Calculated properties

Compound; Symmetry; Theory; Result; expt.
Ti4Ir3Cu; Fmmm; r2SCAN; "energy above the convex hull 20 meV per atom; cohesive energy 6.25 eV atom⁻¹; density of states at the Fermi energy 0.70 per eV per atom; unrenormalized Sommerfeld coefficient γ0 13.12 mJ/(mol K²); calculated density 11.75 g/cc; formation energy with SOC -0.749 eV atom⁻¹"; -
TiRu4Al3; I4/mmm, no. 139; r2SCAN; "energy above the convex hull 0.0 meV per atom; cohesive energy 5.87 eV atom⁻¹; density of states at the Fermi energy 0.80 per eV per atom; unrenormalized Sommerfeld coefficient γ0 15.12 mJ/(mol K²); calculated density 8.16 g/cc"; -
Hf6VAs2; P-62m, no. 189; r2SCAN; "energy above the convex hull 78 meV per atom; cohesive energy 5.96 eV atom⁻¹; density of states at the Fermi energy 0.67 per eV per atom; unrenormalized Sommerfeld coefficient γ0 14.31 mJ/(mol K²); calculated density 12.22 g/cc; formation energy with SOC -0.564 eV atom⁻¹"; -
V2Pt9Ag; P4/mmm, no. 123; r2SCAN; "energy above the convex hull 5 meV per atom; cohesive energy 5.66 eV atom⁻¹; density of states at the Fermi energy 0.90 per eV per atom; unrenormalized Sommerfeld coefficient γ0 25.6 mJ/(mol K²); calculated density 18.09 g/cc; formation energy with SOC -0.362 eV atom⁻¹"; -
Gd3Co2Ge4; C2/m, no. 12; r2SCAN; "energy above the convex hull 21 meV per atom; cohesive energy 4.80 eV atom⁻¹; density of states at the Fermi energy 0.38 per eV per atom; unrenormalized Sommerfeld coefficient γ0 8.10 mJ/(mol K²); calculated density 8.44 g/cc"; -
Zr2Rh3Cu; P-3m1; r2SCAN; "energy above the convex hull 0.0 meV per atom; cohesive energy 6.01 eV atom⁻¹; density of states at the Fermi energy 0.32 per eV per atom; unrenormalized Sommerfeld coefficient γ0 4.44 mJ/(mol K²); calculated density 9.68 g/cc"; -
LaAlGe; P63/mmc; r2SCAN; "energy above the convex hull 21 meV per atom; cohesive energy 4.58 eV atom⁻¹; density of states at the Fermi energy 0.25 per eV per atom; unrenormalized Sommerfeld coefficient γ0 1.77 mJ/(mol K²); calculated density 5.57 g/cc"; LaAlGe (I41md): Sommerfeld coefficient = 0.93 mJ/(mol K²) (below 10 K, from the heat capacity, on a single crystal)
Rb2NiOs3O12; C2; r2SCAN; "energy above the convex hull 18 meV per atom; cohesive energy 4.89 eV atom⁻¹; density of states at the Fermi energy 0.21 per eV per atom; unrenormalized Sommerfeld coefficient γ0 9.0 mJ/(mol K²); calculated density 6.45 g/cc; formation energy with SOC -1.307 eV atom⁻¹"; -
La4GeS3; I4/mmm, no. 139; r²SCAN+rVV10; "energy above the convex hull 0.0 meV per atom; cohesive energy 5.92 eV atom⁻¹; density of states at the Fermi energy 0.37 per eV per atom; unrenormalized Sommerfeld coefficient γ0 7.04 mJ/(mol K²); calculated density 5.64 g/cc"; -
CaNi6Cu6; Immm, no. 71; r2SCAN; "energy above the convex hull 48 meV per atom; cohesive energy 4.11 eV atom⁻¹; density of states at the Fermi energy 0.63 per eV per atom; unrenormalized Sommerfeld coefficient γ0 19.2 mJ/(mol K²); calculated density 8.06 g/cc"; -
Nd2MgCu2; P4/mbm, no. 127; r2SCAN; "energy above the convex hull 0.0 meV per atom; density of states at the Fermi energy 0.88 per eV per atom; unrenormalized Sommerfeld coefficient γ0 10.40 mJ/(mol K²); calculated density 6.28 g/cc"; -
Fe4Ni3; I4/mmm, no. 139; r2SCAN; "energy above the convex hull 73 meV per atom; cohesive energy 4.68 eV atom⁻¹; density of states at the Fermi energy 0.94 per eV per atom; unrenormalized Sommerfeld coefficient γ0 15.54 mJ/(mol K²); calculated density 8.29 g/cc"; -